formula, source, unit cell volume [Å³]
"H5C5NO2 (P212121, 52 atoms per cell, 298 K, diffraction)", experimental, 520